Computed values

Crystal	Symmetry	Case	Functional	Result	measured
half-Heusler HfPdSn	F-43m, cubic	-	PBEsol	lattice constant a 6.276 Å; density ρ 10.84 g/cm^3; mean nearest-neighbour distance 2.718 Å	a = 6.299 Å (diffraction)
BiSbSe3	R3m, rhombohedral	two-dimensional crystal, thickness 1 layer	MACE-MPA-0+D3(BJ) (machine-learned potential)	cleavage energy Ecl 0.4 J/m²	-
rock-salt SrS	Fm-3m, cubic	-1.2% uniaxial deformation along [111]	r2SCAN	theoretical energy gap 2.8 eV	unstrained SrS (Fm-3m): band gap = 4.1 eV
Pt2SiP	Pmn21, orthorhombic	-	r2SCAN	net spin moment 0.0 μ_B/atom	-
CsGaS2-mC16	-	-	r²SCAN+rVV10	maximum zone-center phonon frequency without the nonanalytic correction 393 1/cm; position of the strongest Raman peak between 120 and 400 cm⁻¹ 352 1/cm; differential Raman cross-section per unit volume of the most intense peak between 120 and 400 cm⁻¹ 398.7 10⁻⁹ per cm and steradian; Raman efficiency summed over all non-longitudinal modes between 120 and 400 cm⁻¹ 706.7 10⁻⁹ per cm and steradian; area of the most intense Raman band in the 120–400 cm⁻¹ range as a percentage of the full-spectrum area 47 %	-
Ca2Pd	I4/mmm, tetragonal	-	phonons alone in r²SCAN, at 300 K	electron MFP at 300 K from r²SCAN 22.7 nm	-
YRhSi	Pnma, orthorhombic	-	r2SCAN	fraction of incident solar radiation absorbed by a flat surface 51 %; plasmonic quality factor −ε1/ε2 at 633 nm 0.00; 633 nm reflectivity 42 %; light transmittance τv of a layer of thickness 10 nm under daylight illumination 28 %; ΔR between polarizations at 633 nm 3 points; mean imaginary relative permittivity ε″ due to interband transitions in the 800–2500 nm range 27.3	-
LiMnVS3	R3c, rhombohedral	-	r2SCAN	site magnetic moment (max.) 4.04 Bohr magnetons; Js 0.00 T; magnitude of the spin polarisation P at the Fermi energy 0.0 %; E(lowest non-FM order) − E(FM) -4 meV per magnetic atom	-